Q: What does DFT (r2SCAN) give for ThCr2Si2-type PrCo2Si2?
A: The energy above hull is 0.0 meV/atom, the states at Fermi level is 0.50 per eV per atom, the unenhanced Sommerfeld coefficient is 5.85 mJ/(mol K²), the density is 6.65 g/cm³ and the net moment without 4f moments is 0.00 μB per formula unit.

Q: What does PBEsol+DMFT give for MgNbFe2 in Fm-3m?
A: The electronic heat capacity coefficient γ is 20.964 mJ/(mol K²).

Q: What does DFT (r2SCAN) give for CaAgTeF in P4/nmm?
A: The isochoric heat capacity (50 K) is 39.2 J/(mol K), the isochoric heat capacity (100 K) is 70.0 J/(mol K), the isochoric heat capacity (200 K) is 89.6 J/(mol K), the isochoric heat capacity (298 K) is 94.8 J/(mol K), the isochoric heat capacity (600 K) is 98.4 J/(mol K) and the isochoric heat capacity (1000 K) is 99.2 J/(mol K).

Task: estimate the PBEsol+DMFT result for Y2Co2Ga in P4/mbm.
Answer: electronic heat capacity coefficient γ 18.330 mJ/(mol K²)

Task: estimate the PBEsol+DMFT result for NiO2F in C2221.
Answer: electronic heat capacity coefficient γ 30.576 mJ/(mol K²)

Task: estimate the r2SCAN, quasi-harmonic to first order, at constant pressure, with the electrons' part, if any result for Gd3Pd4 in R-3.
Answer: heat capacity at constant pressure at 300 K by r2SCAN 177.1 J/(mol K)

Task: estimate the DFT (r2SCAN) result for Mn3Zn2Ga2 in C2/m.
Answer: energy above hull 72 meV/atom, cohesive energy 2.72 eV/atom, states at Fermi level 0.37 per eV per atom, unenhanced Sommerfeld coefficient 6.09 mJ/(mol K²) and density 7.20 g/cm³

Task: estimate the DFT (r2SCAN) result for LaAuO2 in Immm.
Answer: isochoric heat capacity (50 K) 27.2 J/(mol K), isochoric heat capacity (100 K) 49.6 J/(mol K), isochoric heat capacity (200 K) 74.0 J/(mol K), isochoric heat capacity (298 K) 85.2 J/(mol K), isochoric heat capacity (600 K) 95.6 J/(mol K) and isochoric heat capacity (1000 K) 98.0 J/(mol K)

Q: What does DFT (r2SCAN) give for Ca2Ni12Cu5 in R-3m?
A: The energy above hull is 59 meV/atom, the cohesive energy is 4.19 eV/atom, the states at Fermi level is 1.14 per eV per atom, the unenhanced Sommerfeld coefficient is 50.9 mJ/(mol K²) and the density is 7.64 g/cm³.

Q: What does DFT (r2SCAN) give for TiFe2Zn in P4/mmm?
A: The energy above hull is 135 meV/atom, the cohesive energy is 3.93 eV/atom, the states at Fermi level is 0.57 per eV per atom, the unenhanced Sommerfeld coefficient is 5.32 mJ/(mol K²) and the density is 7.21 g/cm³.

Experiment gives Ti0.2Ta0.8S2 (alloy) a Sommerfeld coefficient of 1.401 mJ/(mol K²) (single crystal, linear fit; points deviate upward at low T, low-temperature heat capacity).
Q: What does r2SCAN+rVV10 give for TiTa4S10 in R3m?
A: The energy above hull is 36 meV/atom, the cohesive energy is 5.84 eV/atom, the states at Fermi level is 0.55 per eV per atom, the unenhanced Sommerfeld coefficient is 19.5 mJ/(mol K²), the density is 6.17 g/cm³ and the formation energy with spin-orbit coupling is -1.233 eV/atom.

Task: estimate the PBEsol+DMFT result for MgZrIrNi in F-43m.
Answer: electronic heat capacity coefficient γ 6.472 mJ/(mol K²)

Experiment gives AuSn (NiAs type, P63/mmc) a density of 11.6 g/cm³. Experiment gives AuSn (P63/mmc) a formation enthalpy of -30.5 kJ/mol (at 273 K, by metal solution calorimetry).
Task: estimate the DFT (r2SCAN) result for AuSn in Pnma.
Answer: energy above hull 32 meV/atom, cohesive energy 3.44 eV/atom, states at Fermi level 0.44 per eV per atom, unenhanced Sommerfeld coefficient 2.06 mJ/(mol K²), density 11.92 g/cm³ and formation energy with spin-orbit coupling -0.098 eV/atom

Q: What does DFT (r2SCAN) give for Sc5Cu4Al in P4/mmm?
A: The energy above hull is 6 meV/atom, the cohesive energy is 4.24 eV/atom, the states at Fermi level is 0.67 per eV per atom, the unenhanced Sommerfeld coefficient is 15.8 mJ/(mol K²) and the density is 4.81 g/cm³.

Experimentally, Nb3Sb (Pm-3n) has an electron–phonon coupling constant of 0.3 (polycrystal, by McMillan's formula, McMillan equation), a superconducting temperature of 0.2 K (A15, approximate value) and a Sommerfeld coefficient of 4.4 mJ/(mol K²) (A15, heat capacity).
Q: What does PBEsol with spin–orbit coupling give for Nb3Sb in Pm-3n?
A: The electron phonon coupling lambda is 0.30, the three lowest branches share of lambda is 12 %, the superconducting temperature is 0.00 K, the superconducting temperature anisotropic is 0.00 K, the Sommerfeld coefficient with phonon enhancement is 3.7 mJ/(K² mol of formula units) and the states of both spins at Fermi level is 0.30 per eV per atom.

Q: What does DFT (r2SCAN) give for Ag2Au2Zn in Cmc21?
A: The energy above hull is 51 meV/atom, the cohesive energy is 2.90 eV/atom, the states at Fermi level is 0.24 per eV per atom, the unenhanced Sommerfeld coefficient is 2.85 mJ/(mol K²), the density is 13.02 g/cm³ and the formation energy with spin-orbit coupling is -0.086 eV/atom.

Task: estimate the r2SCAN+U result for Fe3Nb(PO4)6 in R3.
Answer: energy above hull 119 meV/atom, states at Fermi level 0.26 per eV per atom, unenhanced Sommerfeld coefficient 21.1 mJ/(mol K²) and density 2.99 g/cm³

Task: estimate the PBEsol+DMFT result for Pd3Al in Immm.
Answer: electronic heat capacity coefficient γ 2.984 mJ/(mol K²)

Q: What does DFT (r2SCAN) give for Mg2Ni2RuZn5 in P4/mbm?
A: The energy above hull is 52 meV/atom, the cohesive energy is 2.83 eV/atom, the states at Fermi level is 0.29 per eV per atom, the unenhanced Sommerfeld coefficient is 6.7 mJ/(mol K²) and the density is 7.00 g/cm³.

Task: estimate the DFT (r2SCAN) result for amorphous W40Ni30P20B10 (remark: a learned potential made the glass).
Answer: vibrational entropy at 300 K 3.51 k_B per atom and zero-point energy 42.8 meV/atom

Task: estimate the PBEsol+DMFT result for ZrRuSi in P-62m.
Answer: electronic heat capacity coefficient γ 3.375 mJ/(mol K²)

Task: estimate the DFT (r2SCAN) result for Ba6CuIn2N in C2/m.
Answer: energy above hull 74 meV/atom, cohesive energy 2.94 eV/atom, states at Fermi level 0.58 per eV per atom, unenhanced Sommerfeld coefficient 13.7 mJ/(mol K²) and density 4.80 g/cm³

Task: estimate the DFT (r2SCAN) result for Ba3Zn5In2O11 in F-43m.
Answer: isochoric heat capacity (50 K) 101 J/(mol K), isochoric heat capacity (100 K) 225 J/(mol K), isochoric heat capacity (200 K) 370 J/(mol K), isochoric heat capacity (298 K) 437 J/(mol K), isochoric heat capacity (600 K) 498 J/(mol K) and isochoric heat capacity (1000 K) 514 J/(mol K)

Measurements on SrCl2·6H2O (P321) find a standard entropy of 93.4 cal/(mol K) for SrCl2(H2O)6 (298 K).
Task: estimate the r2SCAN+rVV10 result for SrCl2·6H2O in P321.
Answer: vibrational entropy (50 K) 32 J/(mol K), vibrational entropy (100 K) 103 J/(mol K), vibrational entropy (200 K) 237 J/(mol K), vibrational entropy (298 K) 346 J/(mol K), vibrational entropy (600 K) 580 J/(mol K) and vibrational entropy (1000 K) 779 J/(mol K)